First-principles data

C10H8Cl2N2O3S2Sb2 (P-1)
functional: r2SCAN+rVV10
shortest H–C distance: 1.08 Å
shortest N–O distance: 1.33 Å
shortest N–C distance: 1.35 Å
shortest C–S distance: 1.73 Å
shortest Sb–O distance: 1.94 Å
shortest Sb–Cl distance: 2.55 Å

Ag1 F6 Hg1 Li2 (P1)
functional: r2SCAN
net spin moment: 0.00 μ_B/atom

Eu1 Ge3 Ni1 (I4mm)
functional: r2SCAN
mean atomic volume: 18.4 Å³ per atom

As1 Be36 C36 N71 (Fmm2)
functional: r2SCAN
mean atomic volume: 9.6 Å³ per atom

Ba1 O9 V4 (P2/c)
functional: r2SCAN+U
mean atomic volume: 12.0 Å³ per atom
observed: volume = 11.75 Å³/atom (293 K, diffraction)

La2CoCrO6 (R-3)
functional: r2SCAN+U
mean phonon frequency ⟨ω⟩ for La atoms: 133 cm-1
mean phonon frequency ⟨ω⟩ for Co atoms: 322 cm-1
mean phonon frequency ⟨ω⟩ for Cr atoms: 322 cm-1
mean phonon frequency ⟨ω⟩ for O atoms: 408 cm-1

Pd6 Si1 Y2 (R-3m)
functional: r2SCAN
yttrium 4d density of states at the Fermi energy per eV per yttrium atom: 0.42
palladium 4d density of states at the Fermi energy per eV per palladium atom: 0.12
silicon 3p density of states at the Fermi energy per eV per silicon atom: 0.34

amorphous 61SiO2-39BaO (mol%)
functional: r2SCAN+rVV10
remark: a learned potential made the glass; this method failed its lab check; its conductivities tend to be low
thermal conductivity (Allen-Feldman, 100 K): 0.297 W/m·K
thermal conductivity (Allen-Feldman, 150 K): 0.371 W/m·K
thermal conductivity (Allen-Feldman, 200 K): 0.422 W/m·K
thermal conductivity (Allen-Feldman, 250 K): 0.460 W/m·K
thermal conductivity (Allen-Feldman, 400 K): 0.531 W/m·K
thermal conductivity (Allen-Feldman, 500 K): 0.558 W/m·K

MgZn2Br6·6H2O (Immm)
functional: r2SCAN+rVV10
shortest O–H distance: 0.97 Å
shortest Mg–O distance: 2.05 Å
shortest H–Br distance: 2.37 Å
shortest Zn–Br distance: 2.39 Å

Mo1 Se2 Te4 W2 (P3m1), free carriers (electrons)
functional: HSE06+SOC
S at carrier concentration 1e+18 cm⁻³ and T = 600 K: -288 μV/K
S at carrier concentration 1e+19 cm⁻³ and T = 600 K: -302 μV/K
S at carrier concentration 1e+20 cm⁻³ and T = 600 K: -120 μV/K

MnFeGaO4 (Imma)
functional: r2SCAN+U
net spin moment: 0.00 μ_B/atom
observed: MnFeGaO4 (spinel, Fd-3m): saturation moment per atom = 0.0786 μB (slowly cooled)

Fe5 Ga7 (I4mm)
functional: PBEsol
net spin moment: 0.70 μ_B/atom